DFT results

AM05 gives rhombohedral ordered Mg0.8Zn0.2Te (space group R3m) a ΔHf of -0.7 eV per atom.

r2SCAN predicts that FeAm4OS6 (space group P63mc) has a ΔHf of -1.9 eV per atom.

r2SCAN+SOC gives tetragonal SnSrS2F (space group P4/nmm) a ΔHf of -2.0 eV per atom.

r2SCAN+rVV10 predicts that monoclinic Tm2TbCs3Te6 (space group C2/m) has a ΔHf of -1.6 eV per atom.

r2SCAN gives orthorhombic Cu5Pd6Ge (space group Cmmm) a ΔHf of -0.2 eV per atom.

r2SCAN gives triclinic Nb3MgBi6O18 (space group P1) a ΔHf of -2.0 eV per atom.

PET-MAD-S 1.6 (machine-learned potential) gives tetragonal Ga2Ir2Ca (space group P4/mbm) a ΔHf of -0.6 eV per atom.

r2SCAN+rVV10 gives RbLiGe (space group C2/m) a ΔHf of -0.2 eV per atom.

PET-OMat-S (machine-learned potential) gives tetragonal In7As5Sb2 (space group I-4m2) a ΔHf of -0.2 eV per atom.

When HgTe (F-43m) is measured, the formation enthalpy is -33.9 kJ/mol (298 K). SCAN predicts that cubic HgTe (space group F-43m) has a ΔHf of -0.2 eV per atom.

PBEsol predicts that trigonal ordered Mg0.25Cd0.75Se0.5Te0.5 (space group P3m1) has a ΔHf of -0.6 eV per atom.

r2SCAN predicts that YNiRh2B (space group P4/mmm) has a ΔHf of -0.7 eV per atom.

Measurements on MgTi2O5 (Cmcm) find a formation enthalpy of -2509 kJ/mol (298 K, NIST-JANAF thermochemical tables). r2SCAN predicts that MgTi2O5 (space group Cc) has a ΔHf of -3.3 eV per atom.

LDA gives TaNi3 (space group P21/m) a ΔHf of -0.4 eV per atom.

r2SCAN+rVV10 gives cubic Bi4Au3Nd3 (space group I-43d) a ΔHf of -0.9 eV per atom.

r2SCAN predicts that monoclinic Zn2Ba2P2O (space group C2/m) has a ΔHf of -1.4 eV per atom.